anticotunnite lithium oxide by r²SCAN shifted to the HSE06 gap => refractive index in the long-wavelength limit 1.65, ε<sub>∞</sub> 2.72, real refractive index (589 nm) 1.66, Δn(λ → ∞) 0.012, birefringence at a wavelength of 589 nm 0.013, Abbe value 57; vs experiment: Li2O (Fm-3m): electronic permittivity 2.68 (infrared reflectivity); Li2O (cubic, Fm-3m): refractive index 1.644 (at 589 nm, 298 K)
TlCuPuSe<sub>3</sub> (Cmcm, no. 63) by r²SCAN+rVV10 shifted to the HSE06 gap => refractive index along the a axis at 589 nm 2.88, refractive index along the b axis at 589 nm 2.71, index of refraction along c at a wavelength of 589 nm 2.28
K2AsBr5 (I4mm) by r²SCAN+rVV10 => mean Bader atomic volume of potassium 23.1 Å^3, mean Bader atomic volume of arsenic 18.8 Å^3, mean Bader atomic volume of bromine 38.3 Å^3
CuMg<sub>2</sub>WO<sub>6</sub> (P2<sub>1</sub>/c, no. 14) by r²SCAN+U => absolute value of eQV_zz/h at the magnesium nucleus 6.63 MHz, highest zero-field quadrupole resonance frequency of the Mg nuclei 1.83 MHz, V<sub>zz</sub>(W) 26.4 ×10²¹ V/m², asymmetry parameter of the electric field gradient at W 0.70
TaFeN<sub>4</sub> (P2<sub>1</sub>2<sub>1</sub>2, no. 18) by GGA-PBEsol => ΔH<sub>f</sub> -0.2 eV/atom
FrTlSb (C2/m, no. 12) by r²SCAN+rVV10 shifted to the HSE06 gap => theoretical energy difference ΔE (absorption onset minus band gap) 0.19 eV, threshold energy for direct absorption of 10 per micrometer 0.89 eV, direct contribution to the absorption coefficient at 589 nm 15 per μm, ideal solar cell efficiency for a 0.5 μm thick absorber with direct absorption only 15.5 %
PbGe<sub>4</sub>S<sub>2</sub>Se<sub>3</sub> (R3m, no. 160) by GGA-PBEsol => volume per atom 22 Å³ per atom
Sr3Pt3Ga (C2/m) by r²SCAN => orbital-resolved DOS at E<sub>F</sub> for Sr 4d (eV⁻¹ per Sr atom) 0.26, orbital-resolved DOS at E<sub>F</sub> for Pt 5d (eV⁻¹ per Pt atom) 0.18, orbital-resolved DOS at E<sub>F</sub> for Ga 4s (eV⁻¹ per Ga atom) 0.065, orbital-resolved DOS at E<sub>F</sub> for Ga 4p (eV⁻¹ per Ga atom) 0.51
tantalum trialuminide (P4/mmm, no. 123) by r²SCAN (remark: doubtful) => DOS near E<sub>F</sub> (about ±0.2 eV) 0.361 states/eV per atom
Ag<sub>2</sub>AuBi (P4/mmm, no. 123) by r²SCAN => unscreened Drude plasma energy 7.62 eV, smallest principal Drude plasma energy ħω_p 7.07 eV, position of the lowest plasmon resonance 10.28 eV, plasmonic quality factor −ε<sub>1</sub>/ε<sub>2</sub> at 633 nm 0.85, α<sub>s</sub> (opaque sample) 27 %, visible light transmittance of a 10 nm film 28 %
Rb<sub>2</sub>ZrClBr<sub>5</sub> (I4mm, no. 107) by HSE => theoretical minimum direct band gap 3.958 eV, median energy of optical transitions 9.096 eV
MnFe<sub>2</sub>Ge (P4/mmm, no. 123) by PET-OMat-S (machine-learned potential) => arithmetic mean of the Voigt and Reuss shear moduli 67.41 GPa, E<sub>VRH</sub> 178.3 GPa, single-crystal elastic constant C11 223.3 GPa, single-crystal elastic constant C12 161.9 GPa, single-crystal elastic constant C13 138.1 GPa, single-crystal elastic constant C33 197.0 GPa